Simulation summary

Calculations on SrMgCdCl6 (P-31c) with r2SCAN+rVV10 yield a conduction-band effective mass of 0.55 m_0.
With r2SCAN meta-GGA, we obtain for Hf1 Si1 V1 (#129) a modulus of rigidity of 79.8 GPa, an elastic modulus (E) of 207 GPa, a Poisson's ratio σ of 0.30, a D_calc of 9.00 g/cm³, a bulk modulus of elasticity of 171 GPa and an A^U of 5.9.
Calculations on B1 Cl3 Mo8 S16 (#155) with r2SCAN+rVV10 yield a modulus of rigidity of 24 GPa and an elastic modulus (E) of 61 GPa.
Calculations on a neutral missing Ge atom in Ge5 Ti6 (#72) (Wyckoff position 4a at (0, 0, 0.25), Ge-rich limit) with r2SCAN meta-GGA yield an E_f of 2.28 eV.
Calculations on Na2 Pb1 Pu1 Te4 (#10) with r2SCAN+rVV10 yield a volume per atom of 32.5 Å^3/atom.
Calculations on a-In9Ge47Te14S30 (at.%) with r2SCAN meta-GGA (remark: a learned potential made the glass) yield a static dielectric constant of 26.216.
Calculations on Mn5Fe (P4/mmm) with r2SCAN meta-GGA yield an E_form of 0.04 eV atom⁻¹.
Calculations on Sc replacing La (next to 4 Ag, 6 La and 4 Zn) in Ag1 La4 Zn3 (#123) (1/16 substitution) with HSE06 hybrid DFT yield a substitution energy E_sub of 0.27 eV.
With DFT (PBEsol), we obtain for Ir1 Mo4 Pt3 (#35) a volume per atom of 14.8 Å^3/atom.
With MACE-MPA-0 (machine-learned potential), we obtain for C2 La1 N1 Sc2 (#164) (fixed LaSc2NO2 cell) a softest optical mode frequency at q = 0 (negative if unstable) of 103.4 cm-1.
Calculations on As1 K2 Li1 (#160) with HSE06 hybrid DFT yield a calculated E_g of 0.80 eV.
With r2SCAN meta-GGA, we obtain for Am3 Ce5 N8 (#166) a volume per atom of 16.1 Å^3/atom.
Calculations on Ag2 Cd1 Ge1 S3 Se1 (#8) with DFT (PBEsol) yield a highest Γ-point phonon frequency of the simulation cell of 359.3 cm-1 and an enthalpy of mixing ΔH_mix from the I-42m end members Ag2CdGeS4 and Ag2CdGeSe4 of 1.519 meV per atom.
Calculations on C15H10ClNO4S (P-1) with r2SCAN + SOC yield a spin splitting of the valence band of 0.00 meV, a valence-band spin-splitting strength α_v of 0.00 eV Å, a CB spin splitting of 0.00 meV and a conduction-band spin-splitting constant α of 0.00 eV Å.
With r2SCAN+rVV10, we obtain for In2Hf3Se6 (C2/m) a spectral reflectance R(λ) at 450 nm of 38 %, a spectral reflectance R(λ) at 550 nm of 36 %, a spectral reflectance R(λ) at 633 nm of 29 % and a spectral reflectance R(λ) at 650 nm of 28 %.
With r2SCAN meta-GGA, we obtain for Au2 Sc1 Y2 (#127) an E_form of -0.74 eV atom⁻¹.
With r2SCAN+rVV10, we obtain for Ag2 Al1 In1 Te4 (#82) (temp. 300 K) a cutoff frequency for 50% of the phonon heat transport in 100 nm grains of 27 cm-1 and a cutoff frequency for 90% of the phonon heat transport in 100 nm grains of 75 cm-1.
With r2SCAN meta-GGA, we obtain for HfNiAl2 (Cmcm) a CIELAB lightness L* of 78, a CIE 1976 a* coordinate of -2, a CIELAB b* (+ yellow, − blue) of 7 and a CIELAB chroma C* of 7.
With r2SCAN+rVV10, we obtain for K3 Se4 Ta1 (#31) a net magnetization of 0.00 μB per atom.
Calculations on NaTc12Br25 (P-1) with HSE06 hybrid DFT yield a calculated E_g of 1.75 eV.
Calculations on Na replacing Si in beta-silicon nitride (at the defect's most favorable μ limit) with r2SCAN with HSE06 band edges yield a formation energy with the Fermi level at midgap of 5.60 eV.
With r2SCAN+rVV10, we obtain for O5 Sn2 Sr1 (#62) an E_form of -2.30 eV atom⁻¹.
With HSE06 hybrid DFT, we obtain for As1 P1 (#166) a calculated E_g of 0.00 eV. In experiments on P0.5As0.5 (alloy, Cmce), the band gap is 0.26 eV (absorption edge from polarised infrared reflection).
With r2SCAN+rVV10 shifted to the HSE06 gap, we obtain for Ge1 Hg4 S6 (#9) a long-wavelength refractive index of 2.77, an electronic part of the relative permittivity (ε_el) of 7.67, a refractive index at 589 nm of 2.90, a long-wavelength Δn of 0.050, an optical birefringence at 589 nm of 0.112 and a direct absorption onset at α = 1 μm⁻¹ of 1.19 eV.
Calculations on BeAsBr (Cmcm) with r2SCAN+rVV10 shifted to the HSE06 gap yield a calculated blueshift of the absorption onset from the bandgap of 1.61 eV, a direct absorption onset at α = 10 μm⁻¹ of 4.34 eV, an optical absorption coefficient for vertical transitions at a wavelength of 589 nm of 0.00 per μm and a η_max of an ideal 0.5 μm thick solar cell (direct transitions only) of 2.3 %.
Calculations on In1 Ir1 Sc2 (#123) with r2SCAN meta-GGA yield an ω_p of 4.13 eV, a Fermi-surface rms average of v_F of 5.12 ×10⁵ m/s, a product of electrical resistivity ρ and carrier mean free path λ of 15.6 ×10⁻¹⁶ Ω m², a lowest plasma frequency ω_p of 3.73 eV, a maximum Drude plasma frequency of 4.84 eV and a resistivity × MFP along the best axis of 11.9 ×10⁻¹⁶ Ω m².
Calculations on InB (P-1) with r2SCAN meta-GGA yield a D_calc of 5.77 g/cm³ and an E_coh per atom of 4.25 eV atom⁻¹.
With r2SCAN meta-GGA, we obtain for a random solid solution of Bi0.75Lu0.25VO4 (#141) a mixing enthalpy of 4.4 meV per atom, a ΔH_mix/[x(1 − x)] of 0.141 eV per shared site, a D_calc of 6.27 g/cm³ and an excess volume over the linear Vegard interpolation between end members of 0.0 %.
With r2SCAN and r2SCAN+rVV10, we obtain for Mo1 Se1 Te3 W1 (#156) a static dielectric constant ε_0 of 15.3.
Calculations on a-(Al2O3)0.231(SiO2)0.462(Y2O3)0.2(P2O5)0.108 with r2SCAN+rVV10 (remark: a learned potential made the glass; this method failed its lab check; its conductivities tend to be low) yield an Allen-Feldman thermal conductivity at 300 K of 0.763 W/m-K and a thermal diffusivity coefficient at 300 K of 0.368 mm²/s.
Calculations on Cl2 Cr1 Fe1 O2 (#25) with r2SCAN+U+rVV10 yield a calculated E_g of 1.62 eV.
With r2SCAN meta-GGA, we obtain for Li1 N3 Ta2 (#193) a calculated E_g of 0.00 eV.